[r2SCAN+rVV10] Ni(111) on a Sr2TiO4(001) (K2NiF4 type) substrate: film–substrate separation = 2.40 angstrom
[r2SCAN+rVV10] vanadium oxytrifluoride in P21/c: energy above the ground-state hull = 15 meV/atom, cohesive energy Ec = 4.96 eV/atom, density ρ = 3.23 g/cm³; vs experiment: VOF3 (phase not stated): density = 2.46 g/cm³ (292 K)
[HSE06] CdBe4Te5 in P-4m2: calculated smallest direct band-gap energy Eg,dir = 2.37 eV
[PBEsol] TaMoNiPt in Pmmm: lowest ω_opt(Γ) (< 0 if imaginary) = 124.8 cm^-1
[r2SCAN] EuPdCd in Pnma: hyperbolic spectral bandwidth Δ(ħω) = 0.00 eV, mean imaginary dielectric constant ε₂ due to interband transitions at wavelengths of 800 to 2500 nm = 38
[r2SCAN] InAcLi2O4 in I-42m: calculated smallest direct band-gap energy Eg,dir = 3.28 eV, calculated fundamental gap including spin–orbit effects = 3.09 eV
[r2SCAN] GaNi4La in Cmmm: hyperbolic spectral bandwidth Δ(ħω) = 0.00 eV, mean imaginary dielectric constant ε₂ due to interband transitions at wavelengths of 800 to 2500 nm = 55
[r2SCAN+rVV10] K2NaPuBr6 in P21/c: Pu atomic magnetic moment μ(Pu) = 4.79 μ_B
[r2SCAN] BiSeO3Cl in Pnma, at 300 kelvin: median mean free path of heat-carrying phonons = 5.8 nm, median velocity of the phonons responsible for heat conduction = 1.7 km/s, median lifetime of the phonons responsible for heat conduction = 3.6 ps
[r2SCAN+rVV10, for the best-conducting or the mean polarisation] Ag3Rb11O5 in R-3m: lowest plasmon energy for the most conductive or the average polarisation = 1.82 eV
[r2SCAN+SOC] NbBaO3 in P63/mmc (remark: The undoped crystal's own electrons and holes change the coefficient by 10 μV/K or more up to 10¹⁹ per cm³ at 300 K, up to 10²⁰ at 600 K and up to 10²⁰ at 900 K, and the second set's often at heavier doping and lower temperature too. Those values hang on the gap, and on giving electrons and holes the same relaxation time. r2SCAN usually makes a gap too narrow. HSE06 gives these bands a gap of 0.84 eV): thermopower of the undoped material at 300 K assuming DOS-proportional scattering = 42 uV/K, thermopower of the undoped material at 600 K assuming DOS-proportional scattering = 49 uV/K, thermopower of the undoped material at 900 K assuming DOS-proportional scattering = 49 uV/K
[r2SCAN+U+rVV10] MnSn2F6 in C2/c: energy above the ground-state hull = 87 meV/atom, density ρ = 4.28 g/cm³, formation enthalpy with spin-orbit coupling = -2.504 eV/atom
[r2SCAN+SOC] potassium zinc phosphate in Pna21, free holes (remark: The holes are so heavy that they may hop rather than move in bands, which the calculation assumes): thermopower at 300 K for a doping level of 1e+18 cm⁻³ = 782 uV/K, thermopower at 300 K for a doping level of 1e+19 cm⁻³ = 583 uV/K, thermopower at 300 K for a doping level of 1e+20 cm⁻³ = 385 uV/K, thermopower at 300 K for a doping level of 1e+21 cm⁻³ = 190 uV/K
[r2SCAN] ScTa4C4 in I4/m: elastic modulus c16 = 34.5 GPa
[r2SCAN] Mn9Nb2Ta in R-3m: zz component of the Ta electric-field-gradient tensor in its principal axis system = -12.7 ×10²¹ V/m², η of the EFG at Ta = 0.23, magnitude of CQ(Ta) = 972 MHz, maximum tantalum nuclear quadrupole resonance (NQR) frequency = 207 MHz, zz component of the Nb electric-field-gradient tensor in its principal axis system = -1.74 ×10²¹ V/m², η of the EFG at Nb = 0.82
[r2SCAN] ZnLiKTe2 in P3m1 (remark: doubtful): static dielectric constant ε0 = 9.6
[r2SCAN] Cu3Pd2Ca in P6/mmm (remark: metallic, and in good metals electrons carry most of the heat): B/G ratio = 2.31, longitudinal wave speed cL = 4.86 km/s, shear wave velocity = 2.55 km/s, Debye velocity = 2.85 km/s, Debye temperature (ΘD) = 338 K, lower limit of lattice thermal conductivity = 0.88 W m-1 K-1
[HSE06] ordered Sc0.2In0.4Al0.4N in R3m, ordered, space group R3m, 10% unlike pairs (remark: doubtful: it includes the strain energy of another functional's geometry): total energy minus that of the R3m configuration in which 20% of pairs are unlike = -4.161 meV/atom
[r2SCAN+rVV10] Ag3K4Cl10 in I4/mmm: real permittivity ε′ at 633 nm = -0.36, imaginary part of the relative permittivity at 633 nm = 0.98
[r2SCAN] Pt2NiMo in I4/mmm: bulk modulus = 278 GPa
[PBEsol+D3(BJ)] magnesium metagermanate in R32: calculated electronic band gap = 2.98 eV; vs experiment: MgGeO3 (Pbca): optical gap = 5.68 eV (polycrystal, 295 K, diffuse reflectance)
[r2SCAN] NiWZr2 in P4/mmm: reflectance at 450 nm = 53 %, reflectance at 550 nm = 59 %, reflectance at 633 nm = 59 %, reflectance at 650 nm = 59 %
[HSE06] VAgLi2S4 in P-42m: calculated electronic band gap = 2.35 eV
[r2SCAN] Ir5Mg2B2As in P4/mbm: real permittivity ε′ at 633 nm = 6.1, imaginary part of the relative permittivity at 633 nm = 18